Computed values

- Nb8Au (I4/mmm): DFT-r2SCAN volume 17.9 Å³/atom
- NiPt₂Zr (P4/mmm): EAM (force field) (remark: doubtful: it relaxed to a cell whose proportions differ from the given one's by over 8%) volume 15.7 Å³/atom
- Sn₃GeSe₄ (Pm): rVV10 volume 27.9 Å³/atom
- In₃NaP₂Te₂ (P4̄m2): PET-MAD-S 1.6 (machine-learned potential) volume 31.2 Å³/atom
- NbHf₁₁Sc₄N₁₆ (P4/mmm): DFT (LDA) volume 11.0 Å³/atom
- (Lu₀.₃₅In₀.₆₅)₂Si₂O₇ (C2/m), random solid solution: DFT-r2SCAN volume 12.2 Å³/atom
- AmPuBa₂O₆ (Immm): r²SCAN+U volume 17.1 Å³/atom
- C₁₀H₆O₆ (C2/c), at p = 6 GPa: r²SCAN+D4 volume 8.0 Å³/atom; vs measured: C10H6O6 (C2/c) at ambient pressure: volume 10.47 Å³/atom (296 K, diffraction)
- Ba2ScPt4Sn3 (P-4m2): DFT-r2SCAN volume 24.2 Å³/atom
- Mo₃Ta₂ (Fmmm): rev-vdW-DF2 volume 16.5 Å³/atom
- Ca2MgPt4Ge3 (P-4m2): DFT-r2SCAN volume 18.9 Å³/atom
- Sc₂PbO₂ (I4/mmm): DFT-r2SCAN volume 17.5 Å³/atom
- Cu₈MgSc₃ (P3m1): DFT-r2SCAN volume 14.5 Å³/atom
- Mo₃W₂Sc (P4/mmm): DFT-r2SCAN volume 16.5 Å³/atom
- InPt₆Co (P4/mmm): DFT-PBEsol (remark: not the ground state) volume 15.0 Å³/atom
- AlMo₅V₆ (Immm): DFT-r2SCAN volume 14.3 Å³/atom
- Pb₄NaCs₃ (Cmcm): DFT-r2SCAN volume 45.3 Å³/atom; vs measured: volume 43.46 Å³/atom (diffraction)
- AgCu₄Sr₂Ge₃ (P4̄m2): DFT-r2SCAN volume 18.7 Å³/atom
- CaCl2-type PtO₂, [001] axis strained uniaxially by -4.5%: WC volume 10.5 Å³/atom
- PtHf₂S₃Se₃ (Cm): r²SCAN+D3(BJ) volume 22.3 Å³/atom
- wurtzite AgBr (P63mc): DFT-r2SCAN volume 30.5 Å³/atom; vs measured: AgBr (Fm-3m): volume 24.07 Å³/atom (diffraction)
- CdMg₂CaSe₄ (Fmmm): MACE-MPA-0 (machine-learned potential) volume 23.2 Å³/atom
- Cu₃Ba₂O₄Cl₂ (I4/mmm): PBE+D3 volume 19.2 Å³/atom; vs measured: volume 19.10 Å³/atom (diffraction)
- Ga₂Y (P6/mmm): PET-OMat (a learned potential that was trained on PBE), at its own relaxed structure and not DFT's volume 21.1 Å³/atom; vs measured: volume 21.05 Å³/atom (diffraction)
- InCoTiHf (P4mm), [110] axis strained uniaxially by +1%: DFT-PBEsol volume 16.8 Å³/atom
- Sn₁₂Pt₁₈Sb₂₄F (P1), without spin polarization: DFT-r2SCAN volume 23.4 Å³/atom
- Ba2Cu5Ga4 (Fmmm): DFT-r2SCAN volume 20.0 Å³/atom
- Sc2TiZnN (P4/mmm), -1.5% uniaxial strain along [001]: MS-B86bl volume 15.9 Å³/atom
- Pt₂Y₃Si₂ (Cmcm): DFT-r2SCAN volume 20.5 Å³/atom
- MnTbGe (Pnma): DFT-r2SCAN volume 20.1 Å³/atom
- σ-AlTa₂, [100] axis strained uniaxially by +1%: EAM (force field) volume 18.2 Å³/atom
- monoclinic SnCu₂S₃: DFT-PBEsol volume 19.5 Å³/atom; vs measured: volume 20.11 Å³/atom (diffraction)